DFT results

FeAsO4 (ferric arsenate) (I-4, No. 82); r²SCAN+U; E_f -1.5 eV atom⁻¹ [observed: FeAsO4 (P21/c): formation enthalpy -899 kJ/mol (298.15 K, calorimetry)]
GdAg2 (I4/mmm); AM05; E_f -0.3 eV atom⁻¹
In5Bi3S12 (C2/m, No. 12), electrons; r²SCAN+SOC; S at carrier concentration 1e+18 cm⁻³ and T = 900 K -682 uV/K; S at carrier concentration 1e+19 cm⁻³ and T = 900 K -484 uV/K; S at carrier concentration 1e+20 cm⁻³ and T = 900 K -288 uV/K; S at carrier concentration 1e+21 cm⁻³ and T = 900 K -110 uV/K
Sc2RuAuC (P4/mmm); r2SCAN; average Bader volume per Sc atom 10.3 Å3; average Bader volume per Ru atom 19.1 Å3; average Bader volume per Au atom 28.3 Å3; average Bader volume per C atom 11.8 Å3